Simulation summary

compound & symmetry & method & static permittivity & experiment \\
\hline
BiInO$_3$ & No. 148 & PBEsol & 27.1 & BiInO3 (Pnma): static permittivity = 45 (film, impedance analyser) \\